Simulation summary

Crystal  Space group  Theory  Average total dielectric constant (electronic + ionic)  Mean energy ⟨ħω⟩ of the polar phonon modes [meV]  Mean energy of the phonon modes ⟨E_ph⟩ [meV]  lab value
ordered Ga0.75Al0.25Sb  P-43m, cubic  r2SCAN  14.8  31  20  -
orthorhombic magnesium silicon nitride  Pna21, orthorhombic  r2SCAN  8.3  105  66  static permittivity 9.5 (powder)
BaSi6ON8  Imm2  r2SCAN  11.6  54  71  -